Formula, Space group, System, Method, Calculated energy gap [eV], observed
Fe6IrSi, R-3m, -, HSE12, 0.0, -
Hf2ZrPb, "Cmcm, no. 63", -, r²SCAN, 0.0, -
CaLa4Au5, -, "(110)-cut slab, roughly 10 Å in thickness, a {110} face of the cubic parent, outermost calcium substituted with lithium", r²SCAN, 0.0, -
MnS2, "P-3m1, no. 164", -, LDA (VWN), 0.0, MnS2 (Pa-3): band gap 2.0 eV (approximate value quoted from Zhou et al.)
IrCu, P4/nmm, -, HSE06, 0.0, -
KAl9O14, "P21/c, no. 14", -, HSE06, 6.0, -
Pb3Bi2S6, "C2/m, no. 12", -, HSE06, 1.0, -
CaMg14CrO16, "Pmmm, no. 47", -, HSE06, 2.1, -